DFT results

Q: What does DD-RSH-CAM give for the H interstitial in As1 In1 S3 in Cmc2_1?
A: The transition level (−1/+1) above Ev is 1.11 eV and the transition level (−1/+1) below Ec is 0.44 eV.

Task: estimate the r2SCAN and r2SCAN+rVV10 result for O2 Te1 in P-1.
Answer: electronic dielectric constant 4.88, ionic part of the relative permittivity 16.9, RI 2.21, double refraction 0.400, normal-incidence reflectivity from ε∞ 0.142 and high-frequency polarizability α∞ 6.07 Å³ per formula unit
Experiment gives O2 Te1 (P41212) a refractive index of 2.35. Experiment gives O2 Te1 (alpha, tetragonal paratellurite, P41212) an electronic permittivity of 5.38 (single crystal, along c, 300 K, FT-IR reflectance). Experiment gives O2 Te1 (tellurite, Pbca) a size of the birefringence of 0.35 (single crystal, at 671 nm).

Task: estimate the DFT (PBEsol) result for Rh3WO8 in P2.
Answer: shear modulus μ 95.9 GPa and Young's modulus E 254 GPa

Q: What does DFT (r2SCAN) give for the (110) surface of Sm3Tl5 in Cmcm (ending in Tl over Tl and 2 Sm)?
A: The outward relaxation of surface Tl atoms relative to the slab center is 0.12 Å.